hcp Ag / PET-OMAD-S (machine-learned potential) / elastic stiffness constant C44 35.34 GPa / Poisson's ratio νH in the Hill approximation 0.341 / speed of sound (longitudinal, polycrystalline) 3.966 km/s / transverse acoustic velocity vT in polycrystalline form 1.949 km/s / θD^el 255.2 K; vs lab value: Ag (Fm-3m): Poisson's ratio 0.379 (polycrystal, 291 K, worked), longitudinal speed of sound 3.71 km/s (polycrystal), transverse speed of sound 1600 m/s, Debye temperature 225 K (compiled low-temperature limit)
tetragonal CsNaRu3As3 in P4mm / r²SCAN+rVV10 / formation energy per atom -0.44 eV per atom
cubic RhCuAl2 in Fm-3m / GGA-PBEsol / unit cell dimension a 5.942 Å / crystal density 6.978 g/cm3 / average distance from each atom to its closest neighbor 2.573 Å
InB2N2P in P3m1 / r²SCAN / mh* (harmonic average over directions) 0.320 m_0
hexagonal Hf5RhGe3 in P63/mcm / r²SCAN / crystal density 12.15 g/cm3 / ΔE vs. competing phases 145 meV atom⁻¹ / cohesive energy 6.09 eV per atom / electronic density of states at the Fermi level N(EF) 0.56 per eV per atom
monoclinic Li4Ti3O8 in C2 / r²SCAN / crystal density 3.48 g/cm3 / ΔE vs. competing phases 14 meV atom⁻¹ / cohesive energy 5.82 eV per atom
tetragonal NaZnSb in P4/nmm, copper substitutional on zinc, 1/8 substitution / GGA-PBEsol / near-Fermi-level density of states (DOS, window half-width ≈ 0.4 eV) 0.166 states/eV per atom
tetragonal Na2InGaO4 in I-4 / r²SCAN / me* 0.36 m_0